According to WC, Ti<sub>4</sub>TaC<sub>5</sub> (I4/m, #87) (pressurized to 10 GPa) has a density of states within about 0.2 eV of the Fermi level of 0.221 states/eV per atom. At the LDA level, CaAg<sub>2</sub>Ge<sub>2</sub> (I4/mmm, #139) shows a density of states within about 0.2 eV of the Fermi level of 0.298 states/eV per atom. According to TM, PtB (P-3m1, #164) has a density of states within about 0.2 eV of the Fermi level of 0.081 states/eV per atom. At the r2SCAN+D3(BJ) level, rock-salt CdSe shows a density of states within about 0.2 eV of the Fermi level of 0.182 states/eV per atom, a mean Fermi velocity of 3.111 10⁵ m/s, a shear modulus (Hill average) of 35.59 GPa, a Young's modulus (Hill average) of 92.12 GPa, an energy relative to the NiAs type structure of -34.31 meV/atom and a Poisson's ratio (Hill average) of 0.294. Experimentally, CdSe (P63mc) has a shear modulus of 15.3 GPa, a Young's modulus of 50 GPa and a Poisson's ratio of 0.38 (polycrystal, 295 K, from pulse-echo speeds of sound).